C15 SrAl₂ | DFT (r2SCAN) | room-temperature resistivity 17 μΩ-cm
HfSbTe (Immm) | DFT (r2SCAN) | room-temperature resistivity 73 μΩ-cm
La2SiI (P63/mmc) | DFT (r2SCAN) | room-temperature resistivity 43 μΩ-cm
Ca3Co4Si4 (I-43m) | DFT (PBEsol) | room-temperature resistivity 71 μΩ-cm
BaSi (Cmcm) | DFT (PBEsol) (remark: doubtful) | room-temperature resistivity 63 μΩ-cm
rock-salt HfC (Fm-3m) | DFT (PBEsol) | room-temperature resistivity 13 μΩ-cm; vs experimental value: resistivity 45 μΩ cm (rock salt)
LiMg2Pt2Sb2 (P-4m2) | DFT (r2SCAN) | room-temperature resistivity 14 μΩ-cm
MgPd₅Si (P4/mmm) | DFT (r2SCAN) | room-temperature resistivity 8 μΩ-cm
HfTi₂N₃ (I4/mmm) | DFT (PBEsol) | room-temperature resistivity 24 μΩ-cm
LiPt₇ (Fm-3m) | DFT (r2SCAN) | room-temperature resistivity 11 μΩ-cm
PdCuSnSb (P3m1), cell parameters taken from PdAuSnSb | DFT (PBEsol) | room-temperature resistivity 15 μΩ-cm
PdGaO₂ (R-3m) | DFT (PBEsol) | room-temperature resistivity 5 μΩ-cm
cubic LuH₂ | DFT (PBEsol) | room-temperature resistivity 12 μΩ-cm; vs experimental value: resistivity 9.3 μΩ cm (cubic fluorite, 295 K, four-probe resistivity)
AlB2-type ScB₂ | DFT (r2SCAN) | room-temperature resistivity 9 μΩ-cm; vs experimental value: resistivity 15 μΩ cm (295 K)
RbCu4TeS2 (P4/mmm) | DFT (PBEsol) | room-temperature resistivity 36 μΩ-cm
TaTi₂C₃ (P-3m1) | DFT (PBEsol) | room-temperature resistivity 15 μΩ-cm
Ta₂NbN₃ (P-62m) | DFT (PBEsol) | room-temperature resistivity 13 μΩ-cm
nickeline (NiAs) (P63/mmc), +2% biaxial strain in the (0001) plane, other dimensions held | DFT (PBEsol) | room-temperature resistivity 20 μΩ-cm; vs experimental value: unstrained NiAs (P63/mmc): resistivity 34 μΩ cm (powder, 300 K, four-lead)
Pd₂Hg (Immm) | DFT (PBEsol) | room-temperature resistivity 3 μΩ-cm
Ta (Im-3m), (001)-plane biaxial strain: +1% | DFT (PBEsol) (remark: doubtful) | room-temperature resistivity 13 μΩ-cm; vs experimental value: unstrained Ta (bcc, Im-3m): resistivity 13.1 μΩ cm
Ca₂MgPd₂ (Immm) | DFT (r2SCAN) | room-temperature resistivity 7 μΩ-cm
H-phase Ti₂AlC, (0001)-plane biaxial strain: +3% | DFT (PBEsol) | room-temperature resistivity 13 μΩ-cm; vs experimental value: unstrained Ti2AlC (P63/mmc): resistivity 22.7 μΩ cm (ceramic)
rock-salt ZrN, (001)-plane biaxial strain: +1.2% | DFT (r2SCAN) | room-temperature resistivity 16 μΩ-cm; vs experimental value: unstrained ZrN (cubic, Fm-3m): resistivity 20 μΩ cm (293 K)
Ag, (001)-plane biaxial strain: -1% | DFT (r2SCAN) | room-temperature resistivity 2 μΩ-cm; vs experimental value: unstrained Ag (cubic, Fm-3m): resistivity 1.59 μΩ cm (293 K)